Calculated properties

With r2SCAN+SOC, we obtain for orthorhombic LaPSe in Pnma, orthorhombic a valence-band spin splitting of 0.00 meV, a valence-band spin-splitting constant of 0.00 eV Å, a CB spin splitting of 0.00 meV and a CB spin-splitting coefficient α of 0.00 eV Å.
With r2SCAN+rVV10 with HSE06 band edges, we obtain for Al on Ge's site in Tl2GeSe3 in P-1 (in the growth that favours it most) (remark: further charges may be stable) a formation energy with the Fermi level at midgap of 0.08 eV.
With DFT (r2SCAN), we obtain for ZrGe2 in Cmcm an axial thermal expansivity (1/a)(da/dT) at 300 K of 11.6 10⁻⁶/K, a thermal expansion coefficient along the b axis at 300 K of 7.5 10⁻⁶/K and an α_c(300 K) of 11.2 10⁻⁶/K.
Calculations on monoclinic SrNi2F8 in C2, monoclinic (absolute temperature 600 K) with r2SCAN+U yield a κ_L along a in a single 100 nm grain of 0.97 W/mK, an intragranular κ_lat along the b axis (grain size 100 nm) of 1.2 W/mK and a κ_L ∥ c (within one 100 nm grain) of 1.5 W/mK.
With DFT (r2SCAN), we obtain for orthorhombic SrPb4S5 in Immm, orthorhombic an ε(0) of 151.1.
Calculations on rhombohedral NiMnCr2O6 in R3, rhombohedral with r2SCAN+U yield an electron DOS mass m_de of 10 m_e, a conduction-band effective DOS at 300 K of 8.4e+20 per cm³, an energy distance to the next-lowest conduction band with the same spin orientation of 0.03 eV, a ΔE from CBM to opposite-spin CBM of 0.83 eV, an effective hole mass of 8.7 m_e and a density-of-states mass m_d* for holes of 16 m_e.
With DFT (r2SCAN), we obtain for LaPtCuAl2 in P4/nmm a minimum Cu–Al interatomic distance of 2.49 angstrom, a minimum Pt–Al interatomic distance of 2.51 angstrom and a minimum La–Cu interatomic distance of 3.28 angstrom.
With DFT (r2SCAN), we obtain for hexagonal Hf4SnC2P in P-6m2, hexagonal an EFG tensor eigenvalue V_zz for Sn of -30.7 ×10²¹ V/m², an EFG asymmetry parameter η at the Sn site of 0.00, an EFG tensor eigenvalue V_zz for C of 0.20 ×10²¹ V/m², an EFG asymmetry parameter η at the C site of 0.00, an EFG tensor eigenvalue V_zz for P of 0.09 ×10²¹ V/m² and an EFG asymmetry parameter η at the P site of 0.00.
With vdW-DF3-opt1, we obtain for cubic TiMnRhPb in F-43m, cubic a lowest Γ-point phonon frequency excluding acoustic modes (imaginary reported as negative) of 178.9 cm-1.
Calculations on Rb2Sn(IO3)6 in R-3 (at 600 K) with DFT (r2SCAN) yield a lattice contribution to the thermal conductivity of 0.87 W/mK, a lattice thermal conductivity κ_pure of isotopically pure material of 0.87 W/mK, a lattice thermal conductivity of a polycrystal with 100 nm grains of 0.82 W/mK, a lattice contribution to the thermal diffusivity of 0.37 mm²/s, a constant-volume volumetric heat capacity ρc_v of 2.34 MJ/(m³ K) and an anharmonic phonon line width in % of frequency (heat-capacity-weighted average) of 6.6.
With DFT (r2SCAN), we obtain for tetragonal Nb9Bi in P4/mmm, tetragonal an atomic volume of 18.7 Å3/atom.
With r2SCAN+rVV10, we obtain for tetragonal KInCl2 in P4/mmm, tetragonal a ⟨V_Bader⟩(K) of 21.4 Å^3, a ⟨V_Bader⟩(In) of 30.6 Å^3 and a ⟨V_Bader⟩(Cl) of 35.7 Å^3.
With DFT (r2SCAN), we obtain for hexagonal ThAu2 in P6/mmm, hexagonal a formation enthalpy of -0.78 eV/atom.
Calculations on hexagonal YVGe3 in P63/mmc, hexagonal with DFT (r2SCAN) yield a ⟨V_Bader⟩(Y) of 15.7 Å^3, a ⟨V_Bader⟩(V) of 11.4 Å^3 and a ⟨V_Bader⟩(Ge) of 21.8 Å^3.
With DFT (r2SCAN), we obtain for tetragonal CeCrPO in P4/nmm, tetragonal a plasma frequency of 1.72 eV, a root-mean-square Fermi velocity of 1.58 ×10⁵ m/s, a bulk resistivity × electron mean free path of 30.2 ×10⁻¹⁶ Ω m², a smallest principal plasma frequency of 0.18 eV, a max. plasma freq. of 2.10 eV and a resistivity scaling figure of merit ρλ for the best axis of 20.2 ×10⁻¹⁶ Ω m².
With DFT (r2SCAN), we obtain for hexagonal Sr3Ta6Si4O26 in P-62m, hexagonal an energy above the hull (EAH) of 5 meV per atom, an E_coh of 6.94 eV/atom, a density of 5.91 g/cm^3 and a ΔE_f with SOC of -3.205 eV/atom.
Calculations on monoclinic Y5Co4 in C2/m, monoclinic with DFT (r2SCAN) yield a modulus of rigidity of 19.8 GPa, an elastic modulus (E) of 53.5 GPa, a Poisson ratio of 0.35, a density of 5.73 g/cm^3, a bulk modulus of 57.6 GPa and an elastic anisotropy (universal index) of 3.8.
With r2SCAN+SOC, we obtain for electrons in Ba8Bi4O17 in P1 (remark: The undoped crystal's own electrons and holes change the coefficient by 10 μV/K or more up to 10¹⁸ per cm³ at 900 K, and the second set's often at heavier doping and lower temperature too. Those values hang on the gap, and on giving electrons and holes the same relaxation time. r2SCAN usually makes a gap too narrow. HSE06 gives these bands a gap of 1.60 eV) a Seebeck coefficient S at T = 300 K and doping concentration 1e+18 cm⁻³ of -497 μV K⁻¹, a Seebeck coefficient S at T = 300 K and doping concentration 1e+19 cm⁻³ of -300 μV K⁻¹, a Seebeck coefficient S at T = 300 K and doping concentration 1e+20 cm⁻³ of -126 μV K⁻¹ and a Seebeck coefficient S at T = 300 K and doping concentration 1e+21 cm⁻³ of -17 μV K⁻¹.
Calculations on rhombohedral Sb2Te3 in R-3m (+0.8% uniaxial strain along [1-100]) with SCAN+rVV10 yield an atomic volume of 32.4 Å3/atom. In experiments on unstrained Sb2Te3 (R-3m), the volume is 31.97 Å³/atom (302 K, diffraction).
Calculations on tetragonal Sr3SnSe4 in P4/mmm, tetragonal with r2SCAN+rVV10 yield a valence-band separation E_v1 − E_v2 of 1.77 eV.
With DFT (r2SCAN), we obtain for the (11-20) surface of trigonal Hf2PdNi3Al2 in P3m1, trigonal (8.2 Å thick film) a mean nearest-neighbour distance of 2.465 angstrom, a vertical distance between the film's topmost and bottommost nuclei of 6.292 angstrom and a minimum distance between any two atoms of 2.372 angstrom.
Calculations on triclinic Co3PaO6 in P-1, triclinic with r2SCAN+U yield a total magnetic moment per atom of 0.40 μB/atom.
Calculations on the (11-21) surface of CdI2-type titanium(II) chloride (Cl termination above Ti, from the bulk band edges) with r2SCAN+U+rVV10 yield a surface IP of 4.90 eV.
Calculations on orthorhombic Ag2TaNbO6 in P21212, orthorhombic with r2SCAN+SOC yield a valence-band spin splitting of 6 meV, a valence-band spin-splitting constant of 0.14 eV Å, a CB spin splitting of 4 meV and a CB spin-splitting coefficient α of 0.16 eV Å.